Computed values

| Formula | Space group | Functional | vib. entropy (50 K) [J/(mol K)] | vib. entropy (100 K) [J/(mol K)] | vib. entropy (200 K) [J/(mol K)] | vib. entropy (298 K) [J/(mol K)] | vib. entropy (600 K) [J/(mol K)] | vib. entropy (1000 K) [J/(mol K)] | experiment |
|---|---|---|---|---|---|---|---|---|---|
| KY2CuS4 | Cmcm | r2SCAN meta-GGA | 23.2 | 80.8 | 182.4 | 253.6 | 388.0 | 488.0 | - |
| RhNiAsO$_{6}$ | P$\bar{3}$1c, #163 | r2SCAN+U | 5.4 | 27.0 | 86.4 | 142.2 | 272.7 | 380.7 | - |
| lead sulfide (PbS) | Pnma, #62 | r2SCAN+rVV10 | 18.2 | 39.4 | 68.4 | 87.2 | 121.4 | 146.8 | PbS (Fm-3m): standard entropy = 91.2 J/(mol K) (298.15 K, evaluated compilation) |
| Bi$_{2}$K$_{2}$RbCs$_{3}$ | P3m1, #156 | r2SCAN+rVV10 | 143.2 | 263.2 | 396.8 | 475.2 | 614.4 | 716.0 | - |
| ScNaGe2O6 pyroxene | - | r2SCAN meta-GGA | 11 | 46 | 125 | 192 | 338 | 458 | - |
| MnZrP | Pnma, #62 | r2SCAN meta-GGA | 2.4 | 15.9 | 48.0 | 72.9 | 121.8 | 159.3 | - |
| praseodymium chromite (PrCrO$_{3}$) | Pnma, #62 | r2SCAN+U | 5.5 | 21.5 | 60.5 | 95.0 | 170.5 | 231.5 | - |
| rubidium manganate (Rb$_{2}$MnO$_{4}$) | Pnma, #62 | r2SCAN+U | 35.0 | 88.2 | 163.8 | 216.3 | 322.0 | 407.4 | - |
| Bi$_{5}$AgTe$_{8}$ | F$\bar{4}$3m, #216 | r2SCAN+rVV10 | 192 | 381 | 606 | 742 | 986 | 1163 | - |
| AlHg$_{2}$AgTe$_{4}$ | I$\bar{4}$2m, #121 | r2SCAN+rVV10 | 96.8 | 188.8 | 308.0 | 383.2 | 520.0 | 621.6 | - |
| chromium diselenide (CrSe$_{2}$) | P$\bar{3}$m1, #164 | r2SCAN+rVV10 | 13.2 | 38.4 | 79.5 | 106.8 | 157.8 | 195.6 | - |
| catamarcaite Cu$_{6}$GeWS$_{8}$ | - | r2SCAN meta-GGA | 51 | 157 | 342 | 478 | 742 | 942 | - |
| nalipoite (Li$_{2}$NaPO$_{4}$) | - | r2SCAN meta-GGA | 5.6 | 27.2 | 78.4 | 126.4 | 236.0 | 329.6 | - |
| PbB$_{5}$O$_{7}$F$_{3}$ | Cmc2$_{1}$, #36 | r2SCAN meta-GGA | 27 | 74 | 160 | 237 | 429 | 606 | - |
| Al$_{3}$Y$_{2}$Si$_{2}$ | C2/m, #12 | r2SCAN meta-GGA | 8.4 | 44.8 | 123.2 | 183.4 | 298.2 | 386.4 | - |
| Li3FeN2 | Ibam | r2SCAN meta-GGA | 1.8 | 11.4 | 46.8 | 84.0 | 171.0 | 243.6 | - |